Ba4SnF10 (space group #87), hole carriers; HSE06 + spin-orbit coupling (remark: The holes are so heavy that they may hop rather than move in bands, which the calculation assumes); highest power factor over relaxation time (300 K): 8.4 ×10¹⁰ W/(m K² s); highest power factor over relaxation time (600 K): 8.0 ×10¹⁰ W/(m K² s); highest power factor over relaxation time (900 K): 6.7 ×10¹⁰ W/(m K² s)
Rb3Sc2USe6 (space group #12); r²SCAN+rVV10; mean Bader basin volume (Rb): 27.7 Å³; mean Bader basin volume (Sc): 11.2 Å³; mean Bader basin volume (U): 22.2 Å³; mean Bader basin volume (Se): 36.2 Å³
SrMgP3O2N5 (space group #14), F incorporated on the O sublattice (F(O)), 4e site, x = 0.28, y = 0.55, z = 0.45, in the growth limit that most favours the defect; r²SCAN with HSE06 band edges; formation energy with Fermi level in mid gap: 2.10 eV
KPbCl3 (space group #63); r²SCAN+rVV10; volume: 29.6 Å³ per atom
KAgHfTe2Se (space group #11), H interstitial (H(i)); r²SCAN+rVV10 with HSE06 band edges; transition level above valence band (+1/-1): 0.26 eV; transition level below conduction band (+1/-1): 0.36 eV
Rb3AuGe4 (space group #59), Ga incorporated on the Ge sublattice (Ga(Ge)), 4e site, x = 0.25, y = 0.64, z = 0.17, in the growth limit that most favours the defect; r²SCAN with HSE06 band edges; formation energy with Fermi level at valence band top (charge -1): 1.20 eV
Mn8Ga4CN3 (space group #164); r2SCAN meta-GGA; mean Bader charge (Mn): 0.93 e; mean Bader charge (Ga): -0.35 e; mean Bader charge (C): -1.39 e; mean Bader charge (N): -1.55 e
SiO2 (space group P-1), (001) surface, ending in O over Si; r2SCAN meta-GGA; surface energy: 1.30 J/m²; vs experimental value: SiO2 (phase not stated): mean surface energy = 0.287 J/m²
YFeGe3 (space group #107); r²SCAN + spin-orbit coupling; magnetic anisotropy constant: -0.24 MJ/m³; magnetic anisotropy energy: -0.13 meV per magnetic atom; spin magnetisation: 0.07 T
MnPdO4 (space group #12); HSE06 hybrid DFT; calculated least direct gap: 2.86 eV
CsB3S5 (space group P1), -3% uniaxial strain along [100]; r²SCAN+D3(BJ); calculated band gap: 2.79 eV
CsK2Sn2Cl7 (space group Imm2); r²SCAN+rVV10; mean Bader basin volume (Cs): 42.5 Å³; mean Bader basin volume (K): 20.2 Å³; mean Bader basin volume (Sn): 24.5 Å³; mean Bader basin volume (Cl): 35.7 Å³
Fe14CoCd (space group #65), (001) biaxial strain, ε = -1.2%; PBEsol+DMFT; largest lasting moment of a d shell in the paramagnet: 2.062 μB; largest instantaneous moment of a d shell: 2.471 μB
Tl4SiS4 (space group #9), gap: HSE06; r²SCAN with the gap of HSE06, with independent particles; highest principal long-wave refractive index: 2.71; energy of the single oscillator that stands for its dispersion: 4.9 eV
SrLaFe2O6 (space group #11); HSE06 hybrid DFT; sizes of the largest moments within atomic spheres (Fe): 3.79 μB; sizes of the largest moments within atomic spheres (O): 0.12 μB
Ca3Mg (space group #187); r2SCAN meta-GGA; formation energy: 0.06 eV per atom
distorted-rutile niobium(IV) oxide (space group #88); r²SCAN+rVV10; elastic constant C33: 401 GPa; elastic constant C44: 91.0 GPa; elastic constant C66: 51.7 GPa; vs experimental value: C33 = 388 GPa (low-temperature phase (distorted rutile), single crystal, low temperature), C44 = 94 GPa (single crystal, 293 K), C66 = 57 GPa (low-temperature phase (distorted rutile), single crystal, low temperature)
CaPd2Zn2 (space group #139), (100) surface plane, film 4.1 angstroms in thickness; HSE06 hybrid DFT; density of states within about 0.2 eV of the Fermi level: 0.329 states/eV per atom
TaMnPd6 (space group P4/mmm), (113) surface; r2SCAN meta-GGA; work function: 4.65 eV
P6/mmm HfB2(11-20) on P21/c Pb2O3(10-2); r²SCAN+rVV10; shortest distance across: 1.45 Å; interface dipole: 0.31 eV
LiCrHfSe4 (space group #10); r2SCAN meta-GGA; largest spin moment within a sphere: 2.93 μB
MgZn2Te3 (space group #9); r²SCAN+rVV10; isochoric specific heat at 298 K: 0.266 J/(g K)
AgNiSbS3 (space group #19), native Sb interstitial (Sb(i)), at the chemical potential limit most favorable to the defect; r²SCAN with HSE06 band edges (remark: further charges may be stable); formation energy with Fermi level at valence band top (charge +3): 0.25 eV
L12 ScPd3, (110) surface plane, terminated by 2 Pd, with ScPd beneath; r2SCAN meta-GGA; work function: 4.44 eV
FrRa2Nb3O10 (space group P4/mmm); r2SCAN meta-GGA; volume: 16.2 Å³ per atom
Hg2CdZnSeS3 (space group Pmm2); r²SCAN+rVV10; formation energy: -0.52 eV per atom
MgZrSc5Sn (space group #38); DFT (PBEsol); longitudinal speed of sound in a polycrystal: 5.251 km/s; transverse speed of sound in a polycrystal: 2.981 km/s; elastic Debye temperature: 350.6 K
ordered AlSb0.25As0.75 (space group #215), hole carriers; PBEsol on HSE06 bands + spin-orbit coupling; drift mobility at 300 K: 290 cm²/(V s); weighted mobility at 300 K: 200 cm²/(V s); diffusion coefficient at 300 K: 7.5 cm²/s; momentum relaxation time at 300 K: 84 fs; acoustic branches share of resistance to nearest 5 percent: 30; conductivity mass at 300 K: 0.50 m_e
Ca2Ni4InGe3 (space group P-4m2); r2SCAN meta-GGA; mean Bader basin volume (Ca): 13.3 Å³; mean Bader basin volume (Ni): 16.0 Å³; mean Bader basin volume (In): 19.6 Å³; mean Bader basin volume (Ge): 19.7 Å³
rock-salt VN (space group Fm-3m); optB86b-vdW; isotropic shear modulus: 164 GPa; isotropic Young's modulus: 421 GPa; isotropic Poisson's ratio: 0.288; elastic constant C11: 652 GPa; elastic constant C12: 171 GPa; elastic constant C13: 171 GPa; vs experimental value: shear modulus = 159 GPa (isotropic average), Young's modulus = 357 GPa (NaCl type); VN (Fm-3m): Poisson's ratio = 0.256 (film, VRH average of measured elastic constants), C11 = 533 GPa (film, line-focus acoustic microscopy); VN (cubic, Fm-3m): C12 = 142 GPa (epitaxial single-crystal film on MgO(001), 2.6 um thick, SAW velocity directional variation)
LaFeSi3 (space group #107), (100) surface plane, film 8.3 angstroms in thickness; DFT-LDA; density of states within about 0.2 eV of the Fermi level: 0.657 states/eV per atom
YRu2RhB (space group #123); r2SCAN meta-GGA; unscreened plasma energy of free electrons: 4.66 eV; least unscreened plasma energy over polarisations: 3.96 eV; lowest plasmon: 7.67 eV; sunlight absorbed by an opaque piece: 46 %; daylight through a 10 nm film: 28 %; width of hyperbolic range: 0.00 eV